Simulation summary

[MACE-MPA-0 (machine-learned potential)] half-Heusler AlLiSi, biaxial ε∥ = -2%, (110) plane: E_strained − E_unstrained = 6.065 meV/atom, direction-averaged in-plane stress σip (positive for tension) = -2.924 GPa
[GGA-PBE] W-Mo compound W3Mo in P4_2/mmc, tetragonal: heat of formation = 0.09 eV per atom
[PET-OMAD-S (machine-learned potential)] InBNAs in R3m, rhombohedral: volume per atom = 14.8 Å3/atom
[r²SCAN] Pt2InAl2 in P-3m1: volume per atom = 17.5 Å3/atom
[GGA-PBEsol] IrRh3 in Pm-3m: aggregate compressional wave velocity VP = 6.155 km s⁻¹, vt (polycrystal) = 3.550 km s⁻¹, ΘD (elastic) = 491.4 K
[GGA-PBEsol] osmium arsenide OsAs2 in Pnnm, orthorhombic, with the lattice vectors of FeAs2: average nearest-neighbor distance = 2.330 Å, average of the 6 shortest interatomic distances from the Os site = 2.373 Å
[r²SCAN] lanthanum rhodium germanide LaRhGe in Pnma, orthorhombic, (101) face: WF = 2.30 eV
[anisotropic Eliashberg theory in r²SCAN] CuBe in Pm-3m: Tc (anisotropic Eliashberg, r2SCAN) = 0.0 K
[PBE+U] corundum-type Cr2O3: volume per atom = 10.0 Å3/atom; vs experiment: volume = 9.65 Å³/atom (diffraction)
[r²SCAN] PbPo6Te2 in R-3, rhombohedral: magnetization M = 0.00 μB per atom
[Boltzmann equation in PET-MAD, on a structure that the potential relaxed and DFT didn't] orthorhombic LuLaO3, temperature: 300: Tr(κL)/3 at 300 K (BTE, ML interatomic potential) = 2.98 W m-1 K-1, largest principal value of the lattice thermal conductivity tensor at 300 K (machine learning interatomic potential, phonon BTE) = 3.40 W m-1 K-1, lowest directional lattice thermal conductivity at 300 K from the Boltzmann transport equation with a machine-learning interatomic potential = 2.57 W m-1 K-1, highest-to-lowest directional ratio of lattice thermal conductivity κl at 300 K obtained by solving the BTE with a machine learning potential (MLP) = 1.32, average isotopically pure lattice thermal conductivity at 300 K (BTE, machine-learning potential) = 2.99 W m-1 K-1, mean relative phonon linewidth at 300 K (BTE, machine-learning potential) = 4.0 %
[r²SCAN] Mn2SnOF4 in Imm2: calculated Eg (direct) = 2.66 eV
[SCAN] indium gallium telluride InGaTe2, two-dimensional crystal, bilayer, 180° twist, Te on top of Te: calculated minimum direct band gap = 1.325 eV
[LDA] BaSr2Al3Si3H3 in R3: aggregate compressional wave velocity VP = 5.704 km s⁻¹, vt (polycrystal) = 3.516 km s⁻¹, ΘD (elastic) = 436.1 K
[r²SCAN] InAlN2 in P3m1: volume per atom = 12.9 Å3/atom
[r²SCAN] Zr-Rh compound ZrRh in Cmcm, orthorhombic: volume per atom = 18.1 Å3/atom; vs experiment: ZrRh (Pm-3m): volume = 17.89 Å³/atom (diffraction)